DFT results

HSE06 gives the (010) surface of InGaAl3P5 (Imm2) (7.8 Å film) a computed E_g^dir of 2.415 eV. vdW-DF3-opt2 gives BiSbS3 (#31) (on the lattice of BiSbSe3) a computed E_g^dir of 1.206 eV. HSE06+D3(BJ) predicts that C6H8N2O2 (#14) has a computed E_g^dir of 3.372 eV and a hole conductivity effective mass (directional harmonic mean) of 2.979 m_0. vdW-DF predicts that Ca2SnF8 (#12) has a computed E_g^dir of 3.728 eV. evGW@r2SCAN gives Pb2SnZr3O9 (#65) a computed E_g^dir of 2.851 eV and a median photon energy hν for optical transitions of 6.585 eV. evGW0@PBEsol gives delafossite ScCuO2 (R-3m) a computed E_g^dir of 3.904 eV. Measurements on it find an optical gap of 3.88 eV (3-layer polytype, powder, UV-vis absorption spectra). SOGGA11-X predicts that 1T-HfS2 (P-3m1) (-4.5% uniaxial strain along [11-20], other dimensions held) has a computed E_g^dir of 4.142 eV. HSE12 predicts that wurtzite indium(III) antimonide (+1.5% shear strain between [0001] and [1-100]) has a computed E_g^dir of 0.609 eV, an elastic strain energy of 0.561 meV per atom and a shear stress τ of 0.346 GPa. Experiment gives unstrained InSb (F-43m) a band gap of 0.16 eV. DD-r2SCANH+SOC predicts that RbAgF2 (#166) has a computed E_g^dir of 7.959 eV. HSE06@PBE gives Rb2Pt3S4 (#69) (-1% biaxial strain in the (001) plane) a computed E_g^dir of 2.524 eV. HSE06 predicts that InAlPAs (#160) (+2% biaxial strain in the (0001) plane) has a computed E_g^dir of 1.803 eV. MVS gives the (100) gallium(III) phosphide surface (#136) (13.3 Å film) a computed E_g^dir of 2.141 eV. When bulk GaP (zincblende, F-43m) is measured, the smallest direct gap is 2.78 eV (300 K, at zone centre). LDA (VWN) gives chalcopyrite Ga0.5Al0.5N (+2.4% biaxial strain in the (100) plane) a computed E_g^dir of 2.665 eV. DD-RSH-CAM gives MgV2O2F8 (#12) (at 1 GPa) a computed E_g^dir of 9.305 eV. LDA predicts that Rb2LiBi (#63) (-2% biaxial strain in the (001) plane) has a computed E_g^dir of 0.654 eV. r²SCAN gives the (11-20) Ac2S2Te surface (#164) (7.3 Å film) a computed E_g^dir of 1.960 eV. HSE03 gives BaSeBr (#71) (on the lattice of BaSBr) a computed E_g^dir of 2.537 eV. SCAN+rVV10 predicts that CsBe4As3 (#123) has a computed E_g^dir of 1.050 eV. HSE06 gives chalcopyrite CuBS2 a computed E_g^dir of 2.763 eV. Experimentally, it has a band gap of 3.61 eV (powder, UV-Vis diffuse reflectance). HSE06 gives hafnium(II) oxide (#189) (-2% uniaxial strain along [11-20]) a computed E_g^dir of 0.516 eV, an elastic strain energy of 5.553 meV per atom and a uniaxial stress σ (positive in tension) of -7.164 GPa. HSE06 gives La2SSe2 (#71) a computed E_g^dir of 2.386 eV. evGW0@r2SCAN gives BaCaAg2Te2F2 (#99) (on the lattice of BaSrAg2Te2F2) a computed E_g^dir of 2.406 eV. HSE03 gives Be2Zn2S3Se (#156) a computed E_g^dir of 3.341 eV. DD-RSH-CAM gives LiBGeO4 (#82) (on the lattice of LiBSiO4) a computed E_g^dir of 9.706 eV.